Computed values

Bi2SiO5 (space group Cmc21) / r2SCAN / electron density-of-states effective mass 0.68 m_0 / electron effective mass in the lightest direction 0.37 m_0 / effective electron mass m_n* in the direction of largest mass 3.31 m_0 / vertical energy gap from the conduction band edge to the next band up 1.08 eV / hole density-of-states effective mass 2.12 m_0 / minimum eigenvalue of the hole effective-mass tensor 0.74 m_0
BiTlCs2Br6 (space group Fm-3m, no. 225) / r2SCAN+rVV10 / electron density-of-states effective mass 0.92 m_0 / electron effective mass in the lightest direction 0.29 m_0 / effective electron mass m_n* in the direction of largest mass 0.29 m_0 / vertical energy gap from the conduction band edge to the next band up 0.00 eV / hole density-of-states effective mass 0.15 m_0 / minimum eigenvalue of the hole effective-mass tensor 0.16 m_0
Na2KSb (space group Fm-3m, no. 225) / r2SCAN / electron density-of-states effective mass 0.137 m_0 / electron effective mass in the lightest direction 0.144 m_0 / effective electron mass m_n* in the direction of largest mass 0.144 m_0 / vertical energy gap from the conduction band edge to the next band up 1.78 eV / hole density-of-states effective mass 1.755 m_0 / minimum eigenvalue of the hole effective-mass tensor 0.928 m_0
NaYS2 (sodium yttrium sulfide) (space group R-3m, no. 166) / r2SCAN / electron density-of-states effective mass 1.446 m_0 / electron effective mass in the lightest direction 0.517 m_0 / effective electron mass m_n* in the direction of largest mass 0.74 m_0 / vertical energy gap from the conduction band edge to the next band up 3.06 eV / hole density-of-states effective mass 2.258 m_0 / minimum eigenvalue of the hole effective-mass tensor 0.92 m_0
wolframite-type scandium tantalate (space group P2/c, no. 13) / r2SCAN / electron density-of-states effective mass 6.59 m_0 / electron effective mass in the lightest direction 2.00 m_0 / effective electron mass m_n* in the direction of largest mass 2.98 m_0 / vertical energy gap from the conduction band edge to the next band up 0.04 eV / hole density-of-states effective mass 6.23 m_0 / minimum eigenvalue of the hole effective-mass tensor 2.52 m_0
cubic cesium lead bromide (space group Pm-3m, no. 221) / r2SCAN+rVV10 / electron density-of-states effective mass 0.81 m_0 / electron effective mass in the lightest direction 0.27 m_0 / effective electron mass m_n* in the direction of largest mass 0.27 m_0 / vertical energy gap from the conduction band edge to the next band up 0.00 eV / hole density-of-states effective mass 0.17 m_0 / minimum eigenvalue of the hole effective-mass tensor 0.17 m_0 [expt.: CsPbBr3 (Pnma): hole mass = 0.24 m_e (single crystal, angle-resolved photoelectron spectroscopy)]
Mn2SnSeS3 (space group Amm2) / r2SCAN+rVV10 / electron density-of-states effective mass 0.46 m_0 / electron effective mass in the lightest direction 0.37 m_0 / effective electron mass m_n* in the direction of largest mass 0.51 m_0 / vertical energy gap from the conduction band edge to the next band up 1.97 eV / hole density-of-states effective mass 1.00 m_0 / minimum eigenvalue of the hole effective-mass tensor 0.30 m_0
Bi3SBr3 (space group C2/m, no. 12) / r2SCAN+rVV10 / electron density-of-states effective mass 0.49 m_0 / electron effective mass in the lightest direction 0.22 m_0 / effective electron mass m_n* in the direction of largest mass 4.01 m_0 / vertical energy gap from the conduction band edge to the next band up 0.84 eV / hole density-of-states effective mass 1.43 m_0 / minimum eigenvalue of the hole effective-mass tensor 0.38 m_0
Li8SnO6 (octalithium stannate) (space group R-3, no. 148) / r2SCAN / electron density-of-states effective mass 0.63 m_0 / electron effective mass in the lightest direction 0.58 m_0 / effective electron mass m_n* in the direction of largest mass 0.68 m_0 / vertical energy gap from the conduction band edge to the next band up 3.78 eV / hole density-of-states effective mass 11.12 m_0 / minimum eigenvalue of the hole effective-mass tensor 2.45 m_0
pyrochlore lutetium pyrogermanate (space group Fd-3m, no. 227) / r2SCAN / electron density-of-states effective mass 0.33 m_0 / electron effective mass in the lightest direction 0.34 m_0 / effective electron mass m_n* in the direction of largest mass 0.34 m_0 / vertical energy gap from the conduction band edge to the next band up 1.63 eV / hole density-of-states effective mass 9.32 m_0 / minimum eigenvalue of the hole effective-mass tensor 2.24 m_0
SnSiO4 (space group I41/a) / r2SCAN / electron density-of-states effective mass 0.31 m_0 / electron effective mass in the lightest direction 0.30 m_0 / effective electron mass m_n* in the direction of largest mass 0.33 m_0 / vertical energy gap from the conduction band edge to the next band up 2.42 eV / hole density-of-states effective mass 11.30 m_0 / minimum eigenvalue of the hole effective-mass tensor 2.55 m_0
PbGe3Se4 (space group Pm, no. 6) / r2SCAN / electron density-of-states effective mass 0.79 m_0 / electron effective mass in the lightest direction 0.10 m_0 / effective electron mass m_n* in the direction of largest mass 1.16 m_0 / vertical energy gap from the conduction band edge to the next band up 1.69 eV / hole density-of-states effective mass 1.57 m_0 / minimum eigenvalue of the hole effective-mass tensor 0.40 m_0
BeCN2 (space group Cc) / r2SCAN+rVV10 / electron density-of-states effective mass 2.62 m_0 / electron effective mass in the lightest direction 0.32 m_0 / effective electron mass m_n* in the direction of largest mass 24.6 m_0 / vertical energy gap from the conduction band edge to the next band up 4.50 eV / hole density-of-states effective mass 2.94 m_0 / minimum eigenvalue of the hole effective-mass tensor 1.10 m_0
YKTe2 (space group R-3m, no. 166) / r2SCAN+rVV10 / electron density-of-states effective mass 1.40 m_0 / electron effective mass in the lightest direction 0.43 m_0 / effective electron mass m_n* in the direction of largest mass 0.75 m_0 / vertical energy gap from the conduction band edge to the next band up 2.11 eV / hole density-of-states effective mass 1.04 m_0 / minimum eigenvalue of the hole effective-mass tensor 0.38 m_0
MgCu2GeSe4 (space group Pmn21, no. 31) / r2SCAN+rVV10 / electron density-of-states effective mass 0.13 m_0 / electron effective mass in the lightest direction 0.13 m_0 / effective electron mass m_n* in the direction of largest mass 0.15 m_0 / vertical energy gap from the conduction band edge to the next band up 0.58 eV / hole density-of-states effective mass 1.05 m_0 / minimum eigenvalue of the hole effective-mass tensor 0.34 m_0
Mn3As2 (space group P21/m, no. 11) / r2SCAN+rVV10 / electron density-of-states effective mass 3.96 m_0 / electron effective mass in the lightest direction 1.28 m_0 / effective electron mass m_n* in the direction of largest mass 4.46 m_0 / vertical energy gap from the conduction band edge to the next band up 0.09 eV / hole density-of-states effective mass 0.99 m_0 / minimum eigenvalue of the hole effective-mass tensor 0.30 m_0
Ga2CaGe2O8 (space group P-1, no. 2) / r2SCAN / electron density-of-states effective mass 0.36 m_0 / electron effective mass in the lightest direction 0.34 m_0 / effective electron mass m_n* in the direction of largest mass 0.39 m_0 / vertical energy gap from the conduction band edge to the next band up 3.37 eV / hole density-of-states effective mass 12.37 m_0 / minimum eigenvalue of the hole effective-mass tensor 3.23 m_0
InScAg2S4 (space group R-3m, no. 166) / r2SCAN+rVV10 / electron density-of-states effective mass 0.71 m_0 / electron effective mass in the lightest direction 0.26 m_0 / effective electron mass m_n* in the direction of largest mass 0.52 m_0 / vertical energy gap from the conduction band edge to the next band up 0.93 eV / hole density-of-states effective mass 3.90 m_0 / minimum eigenvalue of the hole effective-mass tensor 0.64 m_0
Sn7HfBa8O24 (space group P4/mmm, no. 123) / r2SCAN / electron density-of-states effective mass 0.24 m_0 / electron effective mass in the lightest direction 0.24 m_0 / effective electron mass m_n* in the direction of largest mass 0.26 m_0 / vertical energy gap from the conduction band edge to the next band up 2.48 eV / hole density-of-states effective mass 6.03 m_0 / minimum eigenvalue of the hole effective-mass tensor 1.74 m_0
MgHgSe2 (space group I-42d) / r2SCAN+rVV10 / electron density-of-states effective mass 0.14 m_0 / electron effective mass in the lightest direction 0.14 m_0 / effective electron mass m_n* in the direction of largest mass 0.15 m_0 / vertical energy gap from the conduction band edge to the next band up 2.04 eV / hole density-of-states effective mass 1.64 m_0 / minimum eigenvalue of the hole effective-mass tensor 0.97 m_0
WSnCu6Se8 (space group F-43m, no. 216) / r2SCAN / electron density-of-states effective mass 0.12 m_0 / electron effective mass in the lightest direction 0.14 m_0 / effective electron mass m_n* in the direction of largest mass 0.14 m_0 / vertical energy gap from the conduction band edge to the next band up 0.99 eV / hole density-of-states effective mass 2.61 m_0 / minimum eigenvalue of the hole effective-mass tensor 0.95 m_0
rhombohedral arsenic telluride / r2SCAN / electron density-of-states effective mass 0.24 m_0 / lowest eigenvalue of the electron effective-mass tensor at the r2SCAN level 0.07 m_0 / m_e* (r2SCAN, heaviest direction) 0.09 m_0 / vertical energy gap from the conduction band edge to the next band up 0.34 eV / hole density-of-states effective mass 0.54 m_0 / minimum eigenvalue of the hole effective-mass tensor 0.12 m_0 [expt.: As2Te3 (C2/m): electron mass = 0.36 m_e (300 K); As2Te3 (monoclinic, P21/c): hole mass = 0.5 m_e (density-of-states)]
Sr2LuIn3O8 (space group Pmn21) / r2SCAN / electron density-of-states effective mass 0.32 m_0 / electron effective mass in the lightest direction 0.31 m_0 / effective electron mass m_n* in the direction of largest mass 0.36 m_0 / vertical energy gap from the conduction band edge to the next band up 1.55 eV / hole density-of-states effective mass 9.75 m_0 / minimum eigenvalue of the hole effective-mass tensor 3.37 m_0
K2NiF4-type barium orthoplumbate / r2SCAN / electron density-of-states effective mass 0.47 m_0 / electron effective mass in the lightest direction 0.44 m_0 / effective electron mass m_n* in the direction of largest mass 0.51 m_0 / vertical energy gap from the conduction band edge to the next band up 3.12 eV / hole density-of-states effective mass 7.03 m_0 / minimum eigenvalue of the hole effective-mass tensor 1.98 m_0